DFT results

compound  space group  case  functional  remark  result  experimental value
tetragonal BaPd₄In₆  I-42m, no. 121  -  DFT-r2SCAN  -  ε′(633 nm) -0.25; ε2 at 633 nm 28  -
B20 RuGe  P2₁3, no. 198  (210) slab  DFT-PBEsol  -  γ_surf 1.91 J/m²  -
trigonal WMn₈Ru₃  P3m1, no. 156  -  DFT-r2SCAN  -  W 5d partial density of states at the Fermi level per eV per W atom 1.04; Mn 3d partial density of states at the Fermi level per eV per Mn atom 0.64; Ru 4d partial density of states at the Fermi level per eV per Ru atom 0.83  -
tetragonal MoB  -  -  DFT-r2SCAN  -  wavenumber shift per unit pressure of the highest-lying mode 3.6 cm-1/GPa; Grüneisen parameter of the highest-frequency mode 1.74; min. Grüneisen γ (modes ≥ 50 cm-1) 1.48; bulk modulus (K) 325 GPa  bulk modulus 311 GPa (powder, angle-dispersive X-ray diffraction in a diamond anvil cell)
tetragonal IrPtSn₄  P4/mmm, no. 123  -  DFT-r2SCAN  -  modulus of elasticity in shear 39.8 GPa; modulus of elasticity in tension 107 GPa; Poisson coefficient 0.35; theoretical density 10.9 g cm⁻³; hydrostatic bulk modulus 119 GPa; elastic anisotropy (universal index) 0.00  -
TiPt2Se4Te2  P-3m1  -1% uniaxial strain along [11-20]  r2SCAN+D3(BJ)  -  lowest Γ-point phonon frequency excluding acoustic modes (imaginary reported as negative) 26.22 cm⁻¹  -
orthorhombic Nb₃Be₃Ga₂  Cmcm, no. 63  -  DFT-r2SCAN  -  distance between nearest beryllium atoms 2.07 Å; first-neighbor distance r(Be–Ga) 2.27 Å; first-neighbor distance r(Nb–Be) 2.56 Å  -
ScKTe2  P-3m1  -  DFT (LDA)  -  formation energy -1.27 eV per atom  -
orthorhombic PrNiGe  Pnma, no. 62  -  DFT-r2SCAN  -  formation energy -0.69 eV per atom  -
amorphous aluminum silicon boron oxide (Al₀.₆₁Si₀.₂₅B₀.₁₄O₁.₆₂₅)  -  -  r2SCAN+rVV10  a learned potential made the glass  mass per unit volume 2.72 g cm⁻³  -
tetragonal Cu₂InAlSe₄  I-42m, no. 121  -  HSE06 + SOC  -  intrinsic electron or hole concentration at 600 K 2.9e+14 cm⁻³; intrinsic electron or hole concentration at 900 K 2.5e+16 cm⁻³  -
Y2ZnIn  P4/mmm  -  DFT-r2SCAN  -  volume-specific absorption cross-section σ_abs/V of a small sphere in H₂O (400–700 nm) 14 μm²/μm³; volume-specific absorption cross-section σ_abs/V of a small sphere in H₂O (700–1350 nm) 3.6 μm²/μm³  -
MoFe2P12  Pbcn  interstitial H  DFT-HSE06  -  donor level (1+/0) above Ev 0.62 eV; donor level (1+/0) below Ec 0.01 eV  -
triclinic C₂₈H₂₂Cd₃O₂₀P₄  P-1, no. 2  -  r2SCAN+rVV10  -  electron effective mass me* at 3° from a 2.3 m0; effective electron mass at 19° to the b* axis 15 m0; electron effective mass along an axis tilted 4 degrees from [01−1] 30 m0  -
rhombohedral Sr₃CoInO₆  R-3c, no. 167  -  r2SCAN+U  -  density of states effective mass for electrons 27 m0; 300 K effective density of conduction-band states NC 3.5e+21 cm⁻³; gap to the next-higher conduction band 0.00 eV; hole effective mass mh* 3.8 m0; valence-band density-of-states effective mass 6.8 m0; effective density of states in the valence band at room temperature 4.4e+20 cm⁻³  -
triclinic V₃S₅  P1, no. 1  -  r2SCAN shifted to the HSE06 gap  -  n(589 nm) at 22° from the b axis 3.30; n(589 nm) at 12° from the a axis 3.91; n at 589 nm along the indicatrix axis 36° from the crystallographic c axis 4.15  -
monoclinic ScPd₂Zn₂  C2/m, no. 12  -  DFT-r2SCAN  -  hyperbolic window width 0.00 eV; average interband ε₂ between 800 and 2500 nm 35  -
interface of Cd₀.₁₂₅Zn₀.₈₇₅O with ZnO grown on Cd₀.₁₂₅Zn₀.₈₇₅O(0001)  -  -  HSE06 + SOC  -  band offset CBM(second layer) − CBM(first layer) 0.261 eV; theoretical Eg(first layer) 2.140 eV; theoretical Eg(second layer) 2.479 eV  -
orthorhombic La₂YTe₄  Imma, no. 74  -  r2SCAN+rVV10  -  occupation n_5p per Te atom 4.5; barycentre of the filled part of the Te 5p band referenced to the Fermi energy -3.23 eV  -
BaPt3In4  P4/mmm  -  DFT-r2SCAN  -  (ρλ)_max (worst transport axis) 22.0 ×10⁻¹⁶ Ω m²  -
monoclinic C₈H₆Br₂Cu₂N₄  P2₁/c, no. 14  -  DFT-HSE06  -  theoretical Eg^dir 1.79 eV; theoretical fundamental gap including spin–orbit effects 1.67 eV  -
triclinic TaV₂O₆  P1, no. 1  -  r2SCAN+U  -  electron band mass 4.50 m0  -
low carnegieite (NaAlSiO₄)  -  Al-on-Na antisite (Al_Na), site 4a at 0.02 0.05 0  DFT-HSE06  further charges may be stable  double donor level (2+/1+) above Ev 4.39 eV; double donor level (2+/1+) below Ec 2.13 eV; donor level (1+/0) above Ev 4.44 eV; donor level (1+/0) below Ec 2.08 eV  -
orthorhombic Co₆PtNi  Pmm2, no. 25  -  DFT-r2SCAN  -  V/N 11.4 A^3/atom  -
I-42d CuGaTe2(110) on P-4m2 InGaAs2(112) [zincblende (110)], fit 2  -  -  r2SCAN+rVV10 with HSE06 band edges  not checked against measurements  band offset VBM(film) − VBM(substrate) 0.12 eV; band offset CBM(film) − CBM(substrate) 0.76 eV  -
C16H13ClO3S  P-1  -  DFT-HSE06  -  theoretical Eg^dir 3.97 eV; theoretical fundamental gap including spin–orbit effects 3.95 eV  -
cubic KNa₂Sb  Fm-3m, no. 225  (100) slab  r2SCAN+rVV10  -  γ_surf 0.52 J/m²  -
a-Ga₂O₃  -  S-for-Ga substitution (S_Ga), mean over sites  DFT-HSE06  this method missed its lab check; a learned potential made the glass; only 2 of 6 sites gave a value  +1 → +2 charge transition level above the valence band top, atoms fixed in the relaxed structure of charge state +1 -0.27 eV; E_CBM − ε_vert(+1→+2) 3.97 eV  -
BeHf–amorphous HfO₂ interface  -  -  r2SCAN with HSE06 band edges  a learned potential made the glass; doubtful  EF − Ev at the interface 4.357 eV  -
rhombohedral LaAl₃(BO₃)₄  R32, no. 155  -  DFT-r2SCAN  -  εs 13.1  -
C2H6MnO6P2  P-1  -  r2SCAN+rVV10  -  Mn local moment 4.17 μB  -
fergusonite LaNbO₄  C2/c, no. 15  interstitial H atom (Hᵢ)  DD-RSH-CAM  -  donor level (1+/0) above Ev 4.87 eV; donor level (1+/0) below Ec 1.72 eV; acceptor level (0/1-) above Ev 4.99 eV; acceptor level (0/1-) below Ec 1.59 eV  -